IrSi(001)/Si(111) contact with As dopant atoms on interfacial Si sites, incorporated dose: 1.3x10^14 at/cm2 by DFT-r2SCAN (remark: the contact is strongly strained; an idealized interface; this method failed its lab check) → segregation energy from bulk Si -0.66 eV, segregation energy E_seg from the IrSi interior -0.95 eV, relative solute energy in bulk IrSi (solute in bulk Si taken as zero) 0.29 eV
Ga4MgRh2 (space group P4_2/mnm, #136) by DFT-r2SCAN → ħω_p 4.22 eV, rms electron group velocity at EF 5.76 ×10⁵ m/s, ρ0 × λ 16.9 ×10⁻¹⁶ Ω m², lowest plasma frequency ωp 3.81 eV, ħω_p (max) 4.41 eV, ρ0λ along the best axis 16.0 ×10⁻¹⁶ Ω m²
Li3SnSiO4(BO3) (space group P21/m) by DFT-HSE06 → calculated smallest direct gap 5.64 eV, calculated band gap including spin-orbit coupling 5.61 eV, calculated Eg^dir (with SOC) 5.64 eV
cubic Au (111)/trigonal Si3N4 (10-10) stack by r2SCAN+rVV10 with HSE06 band edges (remark: this method failed a lab check: a barrier's change between two metals on one substrate) → n-type Schottky barrier 4.81 eV, p-type Schottky barrier 1.33 eV; vs experiment: Au on Si3N4 (amorphous): Schottky barrier for holes = 1.5 eV (film)
NbHf2TaSi4 (space group Pmmm) by PET-OMAD-S (machine-learned potential) → lowest zone-centre optic mode frequency (negative when imaginary) -36.58 cm⁻¹
ScNi4Cu (space group F-43m) by DFT-r2SCAN → formation energy per atom -0.27 eV per atom
GaN, Be–Li defect pair (Be_Ga–Li_Ga) by DFT-HSE06 (remark: the host may rearrange around Be_Ga–Li_Ga(+1)) → association energy (Be_Ga^{0} + Li_Ga^{1+} → (Be_Ga-Li_Ga)^{1+}, > 0 is attractive) 1.27 eV
LuTe3 (space group Cmcm) by r2SCAN + SOC (remark: The undoped crystal's own electrons and holes change the coefficient by 10 μV/K or more up to 10²⁰ per cm³ at 300 K, up to 10²¹ at 600 K and up to 10²¹ at 900 K, and the second set's often at heavier doping and lower temperature too. Those values, of which some even have their sign reversed, hang on the overlap, and on giving electrons and holes the same relaxation time. r2SCAN can close a real gap) → thermopower S (undoped, a direction, 300 K) -4 μV K⁻¹, thermopower S (undoped, a direction, 600 K) -7 μV K⁻¹, thermopower S (undoped, a direction, 900 K) -10 μV K⁻¹
O3SeZn (space group Pbca, #61) by HSEsol → mean atomic volume 13.2 Å³ per atom; vs experiment: volume = 13.40 Å³/atom (diffraction)
CoO4Sc2 (space group Fd-3m, #227) by r2SCAN+U → Curie-Weiss temperature θCW -18 K
Ba3YFe2O9 (space group P3m1) by r2SCAN+U → convex hull distance ΔE_hull 8 meV atom⁻¹, density ρ 5.96 g/cc
CaFeO7P2 (space group P-1, #2) by r2SCAN+U → rms vibrational amplitude of P in the a direction at 298 K 0.069 Å, rms displacement of P along the b axis at 298 K 0.075 Å, root-mean-square displacement of phosphorus along the c axis at 298 K 0.079 Å, rms vibrational amplitude of O in the a direction at 298 K 0.091 Å, rms displacement of O along the b axis at 298 K 0.098 Å, root-mean-square displacement of oxygen along the c axis at 298 K 0.103 Å
K3Np3S8Sn (space group R-3m, #166) by r2SCAN+rVV10 → formation energy per atom -1.65 eV per atom
FSe2 (space group P1, #1) by DFT-r2SCAN → n for E ∥ (θ = 69° from z, φ = −94° from x) 1.988, n for E ∥ (θ = 77° from z, φ = 1° from x) 2.478, n for E ∥ (θ = 26° from z, φ = 121° from x) 3.409
C14 Be2V(11-20) surface by DFT-r2SCAN → workfunction 4.89 eV
Ca3Mg4Si4 (space group Immm, #71) by DFT-r2SCAN → interband absorption onset energy 0.37 eV, percentage of solar radiation absorbed by an opaque slab 53 %, daylight transmittance of a 10 nm film 15 %, spectral width of the indefinite-permittivity range 0.13 eV, average interband contribution to Im(ε) in the 800–2500 nm range 2.5